trigonal CaMg$_2$As$_2$ (space group P$\bar{3}$m1) by PET-OMat-S+D3(BJ) (machine-learned potential) -> cell volume per atom 22.6 Å3/atom [observed: volume 23.26 Å³/atom (diffraction)]
tetragonal AlB$_2$N$_3$ (space group I$\bar{4}$m2), (100)-plane biaxial strain: +1%, cell clamped out of plane by HSE06@PBE -> calculated electronic band gap 4.46 eV
LiAlSe2 (space group Pna21) by at 1064 nm, r2SCAN carried to HSE06's gap by Miller's rule -> maximum SHG coefficient d for parallel pump and harmonic polarizations at 1064 nm 5.70 pm/V, powder SHG coefficient at 1064 nm 3.53 pm/V, NLO FOM d²/n³ (phase-matched, 1064 nm) 0.00 pm²/V², maximum phase-matched d$_{eff}$ at 1064 nm 0.00 pm/V
monoclinic ordered SrBeSb$_{0.5}$As$_{1.5}$ (space group Cm) by DFT-HSE06 -> calculated minimum direct energy gap 0.31 eV
trigonal ordered Hg$_{0.25}$Zn$_{0.75}$Te (space group P3m1) by GLLB-SC -> m$_e$* 0.06 m_0
orthorhombic Li$_3$Zn$_3$Sb$_2$As (space group Imm2) by DFT-HSE06 -> calculated minimum direct energy gap 1.20 eV, density 4.92 g/cc, decomposition energy (negative if stable) 10 meV per atom
LiGaS2 (space group I-42d) by DD-RSH-CAM with spin-orbit coupling -> calculated electronic band gap 4.97 eV [observed: LiGaS2 (Pna21): band gap 4.15 eV]
W7Os3B2C6 (space group P3m1) by DFT-r2SCAN -> net magnetic moment μ 0.00 μB/atom
orthorhombic TlCaI$_3$ (space group Cmcm) by HSEsol -> calculated minimum direct energy gap 4.15 eV, density 5.39 g/cc, decomposition energy (negative if stable) 2 meV per atom
rocksalt lead telluride by PBE0 -> calculated electronic band gap 1.59 eV [observed: band gap 0.31 eV (cubic, 298 K)]
white tin (tin) by PBE+D3(BJ) -> ρλ figure of merit for basal-plane transport 7.918 10⁻¹⁶ Ω m², product of resistivity and electron mean free path along the c direction 8.955 10⁻¹⁶ Ω m²
MnGeN2 (space group Pna21) by r2SCAN+rVV10 -> formation energy -0.46 eV per atom
tetragonal Si$_7$B (space group I$\bar{4}$2m) by DFT-PBE -> bulk modulus B 97 GPa
Li2Mn2Fe7Ge9 (space group Cmmm) by DFT-r2SCAN -> density 7.12 g/cc, E$_{coh}$ 3.96 eV per atom, total density of states (TDOS) at E$_F$ 0.396 per eV per atom
orthorhombic Li$_2$VO$_2$N (space group Cmc2$_1$) by the Bethe-Salpeter equation (on r2SCAN's bands) -> lowest singlet exciton binding energy from the Bethe–Salpeter equation 1.044 eV, energy offset ΔE of the lowest optically bright exciton from the lowest singlet state 15 meV, total oscillator strength per unit volume of the lowest-energy bright exciton 3.58 per nm³, singlet–triplet exchange splitting of the lowest exciton 83.9 meV
Mg2Si (space group Fm-3m), -2.25% biaxial strain in the (001) plane, other dimensions held by DFT-PBEsol -> lowest optical phonon frequency at Γ (imaginary shown as negative) 263.2 cm⁻¹
orthorhombic rubidium dibromoiodide (RbIBr$_2$) (space group Pnma) by r2SCAN+rVV10 with independent particles and HSE06's gap, at long wavelengths -> IPA birefringence Δn(0) in the static limit 0.692, independent-particle refractive index in the long-wavelength limit 2.12
orthorhombic CsLiO (space group Cmce) by DFT-HSE06 -> calculated electronic band gap 3.73 eV
spinel cadmium orthosilicate, carriers: electrons by PBEsol, with the gap widened to HSE06's -> ion-clamped dielectric constant (E$_g$ increased to the HSE06 value) 3.8, ε$_{static}$ (E$_g$ widened to the HSE06 value) 10.9
NaN3 (space group R-3m), +3% uniaxial strain along [11-20], other dimensions held by SevenNet-0 (machine-learned potential) -> strain energy 1.564 meV per atom, uniaxial stress (tension positive) 1.045 GPa
GdLuAu2Si2 (space group P-6m2) by DFT-r2SCAN -> largest atomic magnetic moment 7.08 μ_B, magnetization 0.00 T, absolute value of the spin polarization at E$_F$ 0.0 %, min(E$_{non}$-FM) − E$_{FM}$ -6 meV per magnetic atom
CaCdCl4 (space group R-3m) by r2SCAN+rVV10 -> density 3.13 g/cc, decomposition energy (negative if stable) 26 meV per atom, E$_{coh}$ 3.56 eV per atom
tetragonal Ag$_2$LaAlS$_4$ (space group I$\bar{4}$2m) by DFT-HSE06 -> calculated electronic band gap 1.22 eV
cubic Li$_2$RhAg (space group Fm$\bar{3}$m) by DFT-r2SCAN -> density 7.02 g/cc, decomposition energy (negative if stable) 123 meV per atom, E$_{coh}$ 2.92 eV per atom, total density of states (TDOS) at E$_F$ 0.43 per eV per atom
cubic Sc$_2$IrPd (space group Fm$\bar{3}$m) by DFT-PBEsol -> net magnetic moment μ 0.00 μB/atom
triclinic ordered SnS$_{0.25}$Se$_{0.75}$ (space group P$\bar{1}$) by MACE-MPA-0 (machine-learned potential) (remark: doubtful: it includes the strain energy of another functional's geometry) -> formation energy -0.42 eV per atom
ZnGa2P4 (space group P21/c) by DFT-r2SCAN -> cell volume per atom 20.0 Å3/atom
stannite Cu$_2$CdSiTe$_4$, temperature: 600, doping: 20 by DFT-r2SCAN -> electron m*$_{cond}$ at n = 10²⁰ cm⁻³ and 600 K 0.29 m_0, n-type N$_v$*K* at 600 K and a carrier density of 10²⁰ cm⁻³ 2.2, (S²σ)_max for electron doping along the highest-PF axis (CRTA, τ = 10 fs, T = 600 K) 16.0 μW/(cm K²), conductivity effective mass at a hole concentration of 10²⁰ cm⁻³ and 600 K 0.54 m_0, Fermi surface complexity factor at 600 K for a hole concentration of 10²⁰ cm⁻³ 4.7, best-axis power factor S²σ at optimal hole doping at 600 K for a relaxation time of 10 fs 41.5 μW/(cm K²)
α-lithium oxide, +1.5% [001]/[110] shear strain by DFT-PBE -> lowest optical phonon frequency at Γ (imaginary shown as negative) 419.2 cm⁻¹
hexagonal GdOs$_3$B$_2$ (space group P6/mmm) by DFT-r2SCAN -> shear modulus of elasticity 126 GPa, Young modulus 328 GPa
BaUO3 (space group Pnma) by DFT-r2SCAN -> cell volume per atom 17.2 Å3/atom
orthorhombic ScRhH (space group Pmma) by DFT-r2SCAN -> density 6.87 g/cc, decomposition energy (negative if stable) 25 meV per atom, E$_{coh}$ 4.74 eV per atom, total density of states (TDOS) at E$_F$ 0.36 per eV per atom